## Rb2GeS3 (C2/m, no. 12)
r2SCAN+rVV10 results
V/N: 30.0 Å³ per atom
measured: volume = 30.40 Å³/atom (296 K, diffraction)

## InCo8Sc3 (P3m1, no. 156)
r²SCAN results
V/N: 13.8 Å³ per atom

## Zr0.63Te0.37Se2 (P-3m1), random alloy
r2SCAN+rVV10 results
V/N: 26.6 Å³ per atom

## In5Cu (I4/mcm, no. 140)
PET-OMat-S (machine-learned potential) results
V/N: 24.5 Å³ per atom

## Ni7Co (Fm-3m, no. 225)
TM results
V/N: 10.4 Å³ per atom

## MgYSi2 (I41/amd, no. 141)
r²SCAN results
V/N: 19.8 Å³ per atom

## BeRu2Dy2Si3 (Amm2, no. 38)
r²SCAN results
V/N: 17.0 Å³ per atom

## Ba2IrPtAl4 (Amm2)
r²SCAN results
V/N: 24.3 Å³ per atom